MnAlSi (I4mm); the study of doping limits (r²SCAN, against HSE06's band edges); n-type Fermi-level pinning position below the conduction band edge: 0.69 eV; p-type dopability limit above the valence band edge: 0.71 eV; max(n-type doping limit below CBM, p-type doping limit above VBM): 0.71 eV
C<sub>3</sub>H<sub>5</sub>F<sub>6</sub>FeN<sub>4</sub>O<sub>3</sub>P (P-1, No. 2); r²SCAN+rVV10; volume per atom: 11.5 Å^3/atom; vs observed: volume 12.55 Å³/atom (173 K, diffraction)
Co<sub>6</sub>Ta<sub>6</sub>Si (R-3m, No. 166); r²SCAN+DMFT at 600 K with a fixed double counting, paramagnetic; DMFT bandgap E<sub>g</sub> in the PM phase: 0.0 eV; maximum DMFT instantaneous local moment √⟨m_z²⟩: 1.51 Bohr magnetons; largest long-time local moment (z component, paramagnetic DMFT): 0.60 Bohr magnetons
In<sub>3</sub>Nb<sub>2</sub>HfTi<sub>6</sub> (Cmmm, No. 65); optB88-vdW (remark: doubtful: it includes the strain energy of another functional's geometry); E<sub>f</sub>: -0.12 eV atom⁻¹
WLiRbO<sub>4</sub> (I-4, No. 82), uniaxial strain ε = -2.4% along [001]; HSE06+BSE; exciton binding energy (lowest direct state): 2.705 eV; energy of the lowest optically active exciton: 4.022 eV; n at 589 nm including e–h interaction: 1.699
V<sub>3</sub>CAs (Cmcm, No. 63); DFT (r2SCAN) (remark: metallic, and in good metals electrons carry most of the heat); K/G: 2.35; longitudinal wave velocity: 6.89 km/s; transverse acoustic velocity: 3.59 km/s; average sound speed v<sub>avg</sub>: 4.02 km/s; characteristic Debye temperature Θ: 523 K; amorphous limit of the lattice thermal conductivity: 1.5 W/(m·K)
ZnNb<sub>14</sub>Ta (P4/mmm, No. 123); DFT (r2SCAN); imaginary part of the interband dielectric function at 0.5 eV: 109; imaginary part of the interband dielectric function at 0.75 eV: 70; imaginary part of the interband dielectric function at 1 eV: 56; imaginary part of the interband dielectric function at 1.25 eV: 39; imaginary part of the interband dielectric function at 1.5 eV: 35; imaginary part of the interband dielectric function at 2 eV: 23
CrLa<sub>2</sub>CaO<sub>6</sub> (P-1, No. 2); r²SCAN+U; ΔE<sub>hull</sub>: 56 meV atom⁻¹; mass per unit volume: 5.88 g/cm^3
GaZnTiMg (Pmmm, No. 47); PET-OMat-S (machine-learned potential); E<sub>f</sub>: -0.27 eV atom⁻¹
ZrInMnF<sub>7</sub> (Cmcm, No. 63); r²SCAN+U; valence-band separation E<sub>v1</sub> − E<sub>v2</sub> within the VBM spin channel: 0.00 eV
YLa<sub>3</sub>Ge<sub>2</sub> (Immm, No. 71); DFT (r2SCAN); elastic tensor component C<sub>44</sub>: 26.1 GPa; elastic tensor component C<sub>55</sub>: 23.9 GPa; elastic tensor component C<sub>66</sub>: 37.4 GPa
amorphous Ge37Ga13S37.5Te12.5; r²SCAN+D3 (remark: a learned potential made the glass); form. energy: -0.240 eV atom⁻¹